trigonal Hf2TiN3 (P-3m1, No. 164) / PBEsol / formation energy per atom -2.0 eV per atom
triclinic La4Fe3O12 (P-1, No. 2) / r2SCAN+U / mass density 6.37 g/cc / energy relative to the most stable decomposition products 50 meV per atom
YSc3Ge2C (P4/mmm) / r2SCAN / mean atomic volume 20 Å³ per atom
monoclinic AgAuCl4 (silver tetrachloroaurate) (C2/c, No. 15) / r2SCAN / electron effective mass 1.62 mₑ
hexagonal KZnSb (P-6m2, No. 187), (0001) in-plane biaxial strain of +4.5%, no out-of-plane cell relaxation / PBE0 / theoretical minimum vertical band gap 1.579 eV
TaVN (P3m1), on the lattice of TaVC / PBEsol / density of electronic states g(E) within roughly 0.2 eV on either side of the Fermi level 0.487 states/eV per atom / avg. Fermi velocity v_F 4.617 10⁵ m/s / polarization-averaged intraband plasma energy 5.064 eV / Drude plasma frequency for light polarized in the basal plane 4.923 eV / c-axis Drude plasma frequency 5.333 eV / direction-averaged ρλ 10.08 10⁻¹⁶ Ω m²
tetragonal CaSbTe2 (P4/mmm, No. 123) / r2SCAN+rVV10, for the best-conducting or the mean polarisation / lowest plasmon energy for the electric field along the most conductive direction or averaged over directions 14.93 eV
cubic Li3As (lithium arsenide) (Fm-3m, No. 225) / PBE0 / theoretical minimum vertical band gap 4.053 eV
tetragonal TlLaSe4 (P4/n, No. 85), temperature: 300 / Boltzmann equation in PET-MAD, on a structure that the potential relaxed and DFT didn't / ratio of coherences' conductivity κ_C to total lattice thermal conductivity at room temperature (Boltzmann equation, machine-learned force field) 18 % / 4ph share of the total scattering rate of heat-carrying phonons at room temperature (phonon BTE with an ML potential) 13 % / phonon mean-free-path at a normalised accumulated thermal conductivity of 0.5 at room temperature (Peierls–Boltzmann equation, ML interatomic potential) 8.6 nm
tetragonal RbN3 (rubidium azide) (P4/mmm, No. 123), at 12 gigapascals / PBEsol / softest optical mode frequency at q = 0 (negative if unstable) 167.1 cm^-1
hexagonal RbCdPO4 (P6_3, No. 173) / a hybrid's calculation of manganese's light (HSE06 ΔSCF on r2SCAN+U's structure, scaled to measurement) / emission energy E_em of Mn²⁺ 2.32 eV
cubic Ga3AlP4 (P-43m, No. 215) / GLLB-SC / electron effective mass 0.34 mₑ
NaZnSb (P-6m2) / HSE06 / theoretical E_gap 0.6 eV
TaPdGe (P4/nmm) / PBE / a 3.900 Å / lattice parameter c 6.791 Å / mass density 11.57 g/cc / mean nearest-neighbour (NN) spacing 2.639 Å
2H-niobium diselenide / r2SCAN+D4 / mean atomic volume 23 Å³ per atom [experiment: volume 21.44 Å³/atom (diffraction)]
rhombohedral ZrP2O6 (R-3, No. 148) / vdW-DF3-opt2 / mean atomic volume 15 Å³ per atom
tetragonal Co9H (I4/mmm, No. 139), double counting: fixed, kelvin: 600 / PBEsol+DMFT at 600 K with a fixed double counting, paramagnetic / charge gap of the paramagnetic DMFT solution 0.0 eV / DMFT mass renormalization 2.3 / coefficient of the T-linear electronic heat capacity per formula unit in DMFT 133.8 mJ/(mol K²) / largest persistent on-site moment along one axis in the paramagnetic DMFT solution 0.8 μ_B / largest DMFT instantaneous on-site magnetic moment (z component) 1.65 μ_B
tetragonal PbSe2 (lead diselenide) (P4_2/mnm, No. 136) / PBEsol / density of electronic states g(E) within roughly 0.2 eV on either side of the Fermi level 0.693 states/eV per atom
tetragonal BaMg2Si2 (I4/mmm, No. 139) / PBEsol / elastic stiffness constant C33 81.78 GPa / elastic stiffness constant C44 51.84 GPa / polycrystalline Poisson's ratio ν (Hill average) 0.194 / longitudinal sound velocity v_l (polycrystalline) 5.584 km/s / v_t (polycrystal) 3.441 km/s / Debye temperature from elastic wave velocities 396.2 K
B2NP (Cm), -1.5% uniaxial strain along [010] / GFN1-xTB (tight binding) / theoretical E_gap 0.0 eV
galena (PbS) (Fm-3m) / rev-vdW-DF2 / theoretical minimum vertical band gap 0.462 eV [experiment: smallest direct gap 0.41 eV (rocksalt, 300 K)]
triclinic Y2Zr3O9 (P1, No. 1) / r2SCAN / mean atomic volume 13 Å³ per atom
hexagonal K5CuAs2 (P6_3/mmc, No. 194) / r2SCAN+rVV10 / mean atomic volume 33 Å³ per atom [experiment: volume 29.38 Å³/atom (diffraction)]
tetragonal GeTiO4 (P-42_1m, No. 113) / PBEsol / average electronic part of the relative permittivity 6.204 / polarization-averaged long-wavelength refractive index 2.491
TiPt2 (I4/mmm) / r2SCAN / mass density 15.57 g/cc / energy relative to the most stable decomposition products 87 meV per atom / cohesion energy 6.25 eV per atom / electronic DOS g(E_F) 0.63 per eV per atom
cubic CaSc3O4 (Pm-3m, No. 221) / r2SCAN / current spin polarization P (majority minus minority) 0.0 % / smallest unscreened plasma frequency for any polarisation direction 6.19 eV / largest principal plasma frequency 6.19 eV / ρλ product 9.2 10⁻¹⁶ Ω m² / ρλ along the best axis 9.2 10⁻¹⁶ Ω m² / ρλ along the worst axis 9.2 10⁻¹⁶ Ω m²
tetragonal Mn3Rh4Sb (I4/mmm, No. 139) / r2SCAN / mean atomic volume 15 Å³ per atom
orthorhombic MgZn3F8 (Immm, No. 71), V_F^0 center (site 2 of 3), 36 atoms per supercell / PBEsol / theoretical largest E_g near the Fermi energy 3.092 eV / theoretical ε(lowest unoccupied) − ε(highest occupied) 0.000 eV
YB6 (Pm-3m) / PET-MAD-S 1.6 (machine-learned potential) / mean atomic volume 10 Å³ per atom
trigonal SnBi2 (P-3m1, No. 164) / r2SCAN+rVV10 / theoretical E_gap 0.0 eV
cubic Laves phase LaRu2 / r2SCAN+rVV10 / theoretical E_gap 0.0 eV [experiment: band gap 0 eV (Laves, a metal, no gap)]
trigonal Pt2Al3 (P-3m1, No. 164) / r2SCAN / mass density 9.82 g/cc / cohesion energy 5.51 eV per atom / electronic DOS g(E_F) 0.17 per eV per atom [experiment: Pt2Al3 (phase not stated): density 9.862 g/cm³ (phase stable below 1794 K, X-ray)]